DFT-r2SCAN run on Y2In (P-62m) finished: computed Eg = 0.0 eV
DFT-HSE06 run on C10H9NO3 (P-1) finished: computed Eg = 4.8 eV
DFT-PBEsol run on CoNi5Al (I4mm) finished: computed Eg = 0.0 eV
DFT-HSE06 run on Ba5Bi4 (Cmce) finished: computed Eg = 0.4 eV
DFT-r2SCAN run on Ru2Zn6Ga (C2/m) finished: computed Eg = 0.0 eV
DFT-r2SCAN run on CsGaH2 (Cmcm) finished: computed Eg = 1.2 eV
HSEsol run on α-tungsten monoboride, (100) surface plane, t_film = 7.8 Å finished: computed Eg = 0.0 eV; vs observed: bulk WB (I41/amd): band gap = 0 eV (a metal, no gap)
DFT-HSE06 run on BaMg3 (P6_3/mmc), in the CaMg3 lattice finished: computed Eg = 0.0 eV